Computed values

r2SCAN gives monoclinic LaFeIn in #12 a Néel transition temperature of 363 K, a mean-field ordering temperature of 815 K, a paramagnetic Curie temperature θ_p of 731 K and a bandwidth of spin-wave excitations of 454 meV.
r2SCAN predicts that monoclinic Pd8AgGa2 in #12 has an imaginary part of the interband dielectric function at 0.5 eV of 75, an imaginary part of the interband dielectric function at 0.75 eV of 49, an imaginary part of the interband dielectric function at 1 eV of 35, an imaginary part of the interband dielectric function at 1.25 eV of 27, an imaginary part of the interband dielectric function at 1.5 eV of 22 and an imaginary part of the interband dielectric function at 2 eV of 17.
r2SCAN gives orthorhombic Pd3Au2Cd in #65 a net magnetic moment μ of 0.00 Bohr magnetons per atom.
r2SCAN+rVV10 shifted to the HSE06 gap gives trigonal Gd2H2Br3Cl in #156 an absorption threshold for vertical transitions at α = 1 μm⁻¹ of 4.91 eV, a theoretical energy difference ΔE (absorption onset minus band gap) of 0.14 eV, an absorption threshold for vertical transitions at α = 10 μm⁻¹ of 5.27 eV, a direct optical absorption coefficient α at λ = 589 nm of 0.00 per μm and a maximum theoretical PV efficiency for a 0.5-micrometer-thick absorber (direct absorption only) of 0.0 %.
r2SCAN+rVV10 predicts that cubic Cs3Pb4Cl12 in #204 has a net magnetic moment μ of 0.00 Bohr magnetons per atom.
r2SCAN+rVV10 with HSE06 band edges gives the Tb_Pr defect in monoclinic Cs3Pr2PmS6 in #12 (remark: 4f levels left out) a (2+/1+) double donor level above the valence band of 0.12 eV, a (2+/1+) double donor level below the conduction band of 2.89 eV, a (1+/0) donor level above the valence band of 0.19 eV and a donor ionization energy (1+/0) of 2.81 eV.
r2SCAN+rVV10 predicts that CeSI in Pbca has a net magnetic moment μ of 0.33 Bohr magnetons per atom.
r2SCAN with HSE06 band edges gives the V_Ta defect in orthorhombic NaTa3O8 in #72 (lattice site 8j, frac. coords. 0.24 0.26 0, grown under conditions where the defect forms most readily) (remark: further charges may be stable) an E_form (E_F at midgap) of 6.22 eV.
r2SCAN with the coupling to phonons predicts that orthorhombic BaSr2Ag4 in #71 has a γ (r2SCAN, with SOC correction if any) of 10.18 mJ/(mol K²).
BEEF-vdW gives monoclinic cobalt phosphorus trisulfide in #12 a unit-cell parameter a of 5.808 Å, a cell length b of 10.056 Å, a unit-cell parameter c of 6.900 Å and an angle between the a and c axes of 106.81 degrees. Experiment gives it a = 5.899, b = 10.214, c = 6.666 Å (298 K, synchrotron powder XRD, on the paper's own axes).
r2SCAN+rVV10 with HSE06 band edges gives the O_i defect in orthorhombic Te2SO7 in #31 (at the defect's most favorable μ limit) (remark: The perfect crystal gains by a distortion that a defect or a carrier set off in another calculation, so it is probably unstable at 0 K, and these numbers are for the undistorted form) a formation energy E_f of the defect with charge +1 for a Fermi level at the top of the valence band of 1.68 eV, a formation energy E_f of the defect with charge 0 for a Fermi level at the top of the valence band of 2.77 eV and a formation energy E_f of the defect with charge -2 for a Fermi level at the top of the valence band of 6.11 eV.
r2SCAN predicts that non-crystalline SiO2-Al2O3-B2O3 (19.2 mol% Al2O3 and 9 mol% B2O3, balance SiO2) (remark: a learned potential made the glass) has a static dielectric constant of 4.803.
r2SCAN, harmonic gives Ba3La(BO3)3 in R-3 a minimum optical phonon frequency at q = 0 (r2SCAN, imaginary given as negative) of 43 cm-1, an ω_max(Γ) (r2SCAN, no LO-TO splitting) of 1283 cm-1, a minimum r2SCAN phonon frequency at cell-doubling zone-boundary points (negative if imaginary) of 37 cm-1, a most negative vibrational frequency with the r2SCAN meta-GGA (0 if all frequencies are real) of 0 cm-1, a highest lattice vibrational frequency from the r2SCAN meta-GGA of 1323 cm-1 and a centre of gravity of the r²SCAN vibrational density of states of 433 cm-1.
r2SCAN gives tetragonal FeNi3 in #123 (remark: not the ground state) a net magnetic moment μ of 0.16 Bohr magnetons per atom. When FeNi3 (Cu3Au type, Pm-3m) is measured, the saturation moment per atom is 1.2 μB (0 K, ordered state).
AM05 gives rhombohedral Sc3Hf2N4 in #166 an electronic density of states near the Fermi level (within about 0.2 eV) of 0.327 states/eV per atom.
r2SCAN+U and HSE06 gives orthorhombic lithium hexafluoroferrate (remark: signs depend on the cell's orientation) a piezoelectric stress coefficient e15 of 0.02 C/m², a piezoelectric stress coefficient e24 of -0.18 C/m², a piezoelectric stress coefficient e31 of -0.08 C/m², a piezoelectric stress coefficient e32 of -0.12 C/m² and a piezoelectric stress coefficient e33 of -0.03 C/m².
r2SCAN with HSE06 band edges predicts that the O_i defect in magnesite (magnesium carbonate) (remark: further charges may be stable) has a (1+/0) donor level above the valence band of 1.03 eV, a donor ionization energy (1+/0) of 6.14 eV, a (0/2-) transition level above the valence band of 3.65 eV and a (0/2-) transition level below the conduction band of 3.51 eV.
r2SCAN+rVV10 gives monoclinic C17H17NO3 in #11 an electric field gradient V_zz at N of -1.99 ×10²¹ V/m², a nitrogen electric field gradient (EFG) asymmetry parameter of 0.16, an absolute value of the nuclear quadrupole coupling constant of nitrogen of 0.981 MHz and a N NQR frequency ν_NQR (highest line) of 0.775 MHz.
r2SCAN with HSE06 band edges gives the B_Ge defect in cubic dicalcium germanide in #225 (at the defect's most favorable μ limit) an E_form (E_F at midgap) of 2.04 eV.
r2SCAN+rVV10 predicts that hexagonal Li2Co3NbO8 in #186 has a modulus of elasticity in shear of 82 GPa and a Young's modulus of elasticity of 215 GPa.
mBEEF predicts that hexagonal YZrB4 in #191 has a ΔE_f of -0.81 eV per atom.
r2SCAN+rVV10 predicts that PbInSe2Br in P21/m has a minimum indium–selenium bond distance d_min of 2.56 Å, a minimum indium–bromine bond distance d_min of 2.57 Å and a minimum lead–selenium bond distance d_min of 2.89 Å.
r2SCAN predicts that cubic Ba2ZnNpO6 in #225 has a ΔE_f of -2.94 eV per atom.
r2SCAN predicts that tetragonal YbTaRu2 in #123 has an ytterbium site moment of 0.52 μ_B.
PBEsol gives orthorhombic Zr3PbC in #63 (biaxially strained by +1.6% in the (010) plane) a theoretical electronic band gap of 0.00 eV.
r2SCAN predicts that orthorhombic sodium pentasulfide in #62 has an average vibrational frequency of the sodium atoms of 142 cm-1 and an average vibrational frequency of the sulfur atoms of 221 cm-1.
r2SCAN predicts that cubic ScFeRh2 in #225 has an imaginary part of the interband dielectric function at 3 eV of 16 and an imaginary part of the interband dielectric function at 5 eV of 11.
r2SCAN predicts that MgRu2Si in Cmcm has a spectral reflectance R(λ) at 450 nm of 54 %, a spectral reflectance R(λ) at 550 nm of 58 %, a spectral reflectance R(λ) at 633 nm of 60 % and a spectral reflectance R(λ) at 650 nm of 60 %.
r2SCAN+rVV10 gives tetragonal NaInSe2 in #122 a low-frequency dielectric constant of 8.1.
r2SCAN+rVV10 gives monoclinic ScTaS4 in #10 a bulk modulus B_0 of 39 GPa.
r2SCAN with HSE06 band edges predicts that N on Se's site in YSeF in P21/m (site 2e at 0.59 0.25 0.77, in the growth that favours it most) has a formation energy E_f of the defect with charge +1 for a Fermi level at the top of the valence band of 2.06 eV, a formation energy E_f of the defect with charge 0 for a Fermi level at the top of the valence band of 2.10 eV and a formation energy E_f of the defect with charge -1 for a Fermi level at the top of the valence band of 2.99 eV.
r2SCAN predicts that cubic CaNpF6 in #225 has a magnetisation μ_0M of 0.20 T.